{"compound": "BaGeNi", "space_group": "Pnma", "method": "r2SCAN", "300 K resistivity of 8-nm-wide square nanowires from r2SCAN, corrected for spin-orbit interaction where applicable [uOhm cm]": 100.4, "electron Drude lifetime τ_D at room temperature from r2SCAN, with spin–orbit correction if any [fs]": 11.1, "electrical resistivity due to phonon scattering at 77 K in the Ziman approximation, using r2SCAN with any correction for spin-orbit interaction [uOhm cm]": 24.96, "ħω_p (r2SCAN, incl. any SOC correction) [eV]": 1.86, "phonon-limited TCR at room temperature (r2SCAN, including any SOC correction) [% per K]": 0.350, "r2SCAN electrical resistivity anisotropy ratio (max/min, including any SOC correction)": 2.85}
{"compound": "B2 nickel monosilicide", "space_group": "Pm-3m", "method": "r2SCAN", "300 K resistivity of 8-nm-wide square nanowires from r2SCAN, corrected for spin-orbit interaction where applicable [uOhm cm]": 31.5, "Drude scattering time τ at room temperature [fs]": 7.26, "electrical resistivity due to phonon scattering at 77 K in the Ziman approximation, using r2SCAN with any correction for spin-orbit interaction [uOhm cm]": 3.51, "ħω_p (r²SCAN) [eV]": 5.88, "phonon-limited TCR at room temperature (r2SCAN, including any SOC correction) [% per K]": 0.357, "r2SCAN electrical resistivity anisotropy ratio (max/min, including any SOC correction)": 1.00, "measured": "NiSi (Pnma): plasma energy = 3.8 eV (Drude fit to optical constants)"}
{"compound": "CaZn", "space_group": "Pm-3m", "system": "spin-orbit: if heavy", "method": "r2SCAN", "300 K resistivity of 8-nm-wide square nanowires from r2SCAN, corrected for spin-orbit interaction where applicable [uOhm cm]": 21.1, "phonon-limited resistivity–density product at room temperature [μΩ cm g/cm³]": 52.6}
{"compound": "AlGeTi", "space_group": "Cmcm", "system": "spin-orbit: if heavy", "method": "r2SCAN", "300 K resistivity of 8-nm-wide square nanowires from r2SCAN, corrected for spin-orbit interaction where applicable [uOhm cm]": 21.3}